First-principles data

C₂₀H₁₄O₂S₂ in C2/c, no. 15 / hybrid DFT (HSE06) / calculated band gap: 2.97 eV
HgTe in P3₂21, no. 154, -2% biaxial strain in the (11-20) plane / hybrid DFT (HSE06) / calculated band gap: 1.12 eV; vs measured: unstrained HgTe (F-43m): band gap 0.0 eV (300 K)
Ruddlesden-Popper Ba₃Zr₂S₇ in P4₂/mnm, no. 136 / hybrid DFT (HSE06) / calculated band gap: 1.58 eV; vs measured: band gap 1.28 eV (single crystal, 295 K, photoluminescence peak)
AgCuMgF₆ in C2/c, no. 15 / r2SCAN+U / calculated band gap: 0.94 eV
AlTe in R3m / TASK / calculated band gap: 1.82 eV
Sr2AlSbO6 in Fm-3m / hybrid DFT (HSE06) / calculated band gap: 4.13 eV
Pb₂SeTe in Imma, no. 74 / hybrid DFT (HSE06) / calculated band gap: 0.57 eV; vs measured: PbSe0.5Te0.5 (alloy, Fm-3m): band gap 0.3 eV (300 K, optical gap)
CuMg₄V₂O₁₀ in C2, no. 5 / hybrid DFT (HSE06) / calculated band gap: 2.34 eV